[experimental] Ag2Pd3S (P4132, 24 atoms per cell, single crystal, 293 K, single-crystal X-ray diffraction): cell volume = 377.8 Å³, or 15.74 Å³ per atom